{"formula": "La2O2Se", "sg": "No. 139", "xc": "DFT (r2SCAN)", "V/N [Å^3/atom]": 20.7, "experimental value": "La2O2Se (P-3m1): volume 20.44 Å³/atom (diffraction)"}
{"formula": "IrKS2", "sg": "No. 166", "case": "temperature: 300", "xc": "Boltzmann equation in r2SCAN", "BTE-calculated mean phonon thermal conductivity κph at 300 K using the r²SCAN functional [W m⁻¹ K⁻¹]": 13.81}
{"formula": "PtS2", "sg": "No. 164", "xc": "HSE06+D3", "V/N [Å^3/atom]": 17.1, "experimental value": "volume 18.26 Å³/atom (diffraction)"}
{"formula": "CuRbS", "sg": "No. 63", "xc": "DFT-PBE", "V/N [Å^3/atom]": 35.2}
{"formula": "KPdSe", "sg": "No. 194", "xc": "DFT (r2SCAN)", "ρ [g cm⁻³]": 4.82, "decomposition energy ΔEd (compound minus competing phases) [meV atom⁻¹]": 127, "cohesive energy Ec [eV/atom]": 3.25, "N(EF) [per eV per atom]": 0.53}
{"formula": "ilmenite-type GeO3Zn", "case": "+1% biaxial strain in the (10-10) plane, other dimensions held", "xc": "RPBE+D3", "calculated Eg^dir [eV]": 2.179}
{"formula": "Br4In3Tl", "sg": "No. 25", "xc": "hybrid DFT (HSE06)", "calculated smallest direct band-gap energy Eg,dir [eV]": 1.86}
{"formula": "NaO5V2", "sg": "No. 59", "xc": "hybrid DFT (HSE06)", "calculated smallest direct band-gap energy Eg,dir [eV]": 1.54, "experimental value": "optical gap 0.9 eV (single crystal, 300 K, ellipsometry)"}
{"formula": "CrLaOS2", "sg": "No. 62", "xc": "r2SCAN+rVV10", "V/N [Å^3/atom]": 17.5, "experimental value": "volume 17.41 Å³/atom (diffraction)"}
{"formula": "NiAl", "sg": "C2/m", "case": "(100) surface, 16.0 Å film", "xc": "DFT-PBEsol", "calculated bandgap [eV]": 0.00, "experimental value": "bulk NiAl (CsCl structure, Pm-3m): band gap 0 eV (metallic, no gap)"}
{"formula": "La2Mn2Si2C", "sg": "C2/m", "case": "double counting: fixed, kelvin: 600", "xc": "PBEsol+DMFT at 600 K with a fixed double counting, paramagnetic", "paramagnetic DMFT band gap [eV]": 0.0, "m*/m_band (DMFT)": 3.2, "γ per formula unit (DMFT) [mJ/(mol K²)]": 45.2, "largest long-lived local moment along one axis in paramagnetic DMFT [μB]": 1.8, "largest equal-time local moment ⟨m_z²⟩^(1/2) from dynamical mean-field theory (DMFT) [μB]": 2.64}
{"formula": "TaWN2", "sg": "Imm2", "case": "(100) surface, 4.4 Å film", "xc": "PET-OMat-S (machine-learned potential)", "surface energy σ [J/m^2]": 2.27}
{"formula": "S3Se3Sn2Ta", "case": "nanosheet", "xc": "DFT (r2SCAN)", "remark": "doubtful", "work function Φ [eV]": 5.51}
{"formula": "Be2HZr", "sg": "No. 187", "case": "compare: mixture", "xc": "BEEF-vdW against the same mixture", "E(compound) − E(competing-phase mixture) in BEEF-vdW [meV atom⁻¹]": 75}
{"formula": "NiFeV2O8", "sg": "P1", "xc": "r2SCAN+U", "ρ [g cm⁻³]": 4.19}
{"formula": "vanadomalayaite (CaO5SiV)", "xc": "r2SCAN+U", "ρ [g cm⁻³]": 3.68, "decomposition energy ΔEd (compound minus competing phases) [meV atom⁻¹]": -13}
{"formula": "KBeF3", "sg": "Cmc21", "xc": "hybrid DFT (HSE06)", "calculated smallest direct band-gap energy Eg,dir [eV]": 9.30}
{"formula": "(01-12)-oriented F6HgSn surface", "sg": "No. 148", "xc": "rev-vdW-DF2", "surface IP [eV]": 9.64}
{"formula": "Cs2AgInCl6 double perovskite", "sg": "Fm-3m", "case": "Ge substituting for In, 1 in 4", "xc": "DFT-PBEsol", "remark": "doubtful", "net spin magnetisation per cell [μB]": 0.495, "largest on-site spin moment [μB]": 0.100}
{"formula": "AsFeTl", "sg": "No. 2", "xc": "DFT (r2SCAN)", "net magnetization [Bohr magnetons per atom]": 0.00}
{"formula": "ordered Si0.5Sn0.5", "sg": "No. 187", "case": "+2.25% biaxial strain in the (0001) plane", "xc": "MS2", "strain energy Es [meV atom⁻¹]": 12.88, "avg. in-plane stress (+ = tension) [GPa]": 3.286}
{"formula": "D023 Ag3Mg", "sg": "No. 139", "xc": "DFT (r2SCAN)", "localized surface plasmon resonance quality factor −ε1/ε2 at 250 nm": 0.44, "reflectance difference between polarizations at 250 nm [points]": 2}
{"formula": "B2H8Mg", "sg": "No. 102", "xc": "r2SCAN+rVV10", "net magnetization [Bohr magnetons per atom]": 0.00}
{"formula": "CaRu2P2", "sg": "I4/mmm", "xc": "DFT (r2SCAN)", "net magnetization [Bohr magnetons per atom]": 0.00}
{"formula": "N3NbTa2", "sg": "No. 174", "xc": "DFT-PBEsol", "lowest q = 0 optical phonon frequency ν_opt (minus sign if imaginary) [cm⁻¹]": 150.0, "e-ph resistivity at 300 K (I ∥ ab) [micro-ohm cm]": 11.19, "c-axis electron-phonon resistivity at 300 K [micro-ohm cm]": 11.41, "electron-phonon coupling strength λ": 0.117, "mean free path of electrons at 300 K [nm]": 31.65}
{"formula": "ordered AlP0.5Sb0.5", "sg": "No. 156", "case": "at 2 GPa", "xc": "DFT-PBEsol", "lowest q = 0 optical phonon frequency ν_opt (minus sign if imaginary) [cm⁻¹]": 57.81}
{"formula": "F6KMn2", "sg": "No. 5", "xc": "DFT (r2SCAN)", "calculated smallest direct band-gap energy Eg,dir [eV]": 0.17}
{"formula": "quartz (O2Si)", "sg": "No. 152", "case": "+3.6% uniaxial strain along [0001]", "xc": "BKS (force field)", "V/N [Å^3/atom]": 13.1, "experimental value": "unstrained O2Si (P3221): volume 12.54 Å³/atom (diffraction)"}
{"formula": "NaNCO", "sg": "R3m", "xc": "DFT (LDA)", "formation energy [eV/atom]": -1.07, "experimental value": "formation enthalpy -405 kJ/mol (298.15 K, critically evaluated thermochemical data)"}
{"formula": "scheelite-type O4SiZr", "xc": "evGW0", "calculated bandgap [eV]": 7.02, "experimental value": "O4SiZr (body-centred tetragonal, I41/amd): band gap 6.5 eV (approximate experimental value)"}
{"formula": "Re6CoB2", "sg": "Pbcn", "xc": "DFT (r2SCAN)", "modulus of rigidity [GPa]": 123, "tensile modulus [GPa]": 333}
{"formula": "Sr(NO3)2", "sg": "Pa-3", "xc": "r2SCAN+rVV10", "V/N [Å^3/atom]": 12.7, "experimental value": "volume 13.29 Å³/atom (173 K, diffraction)"}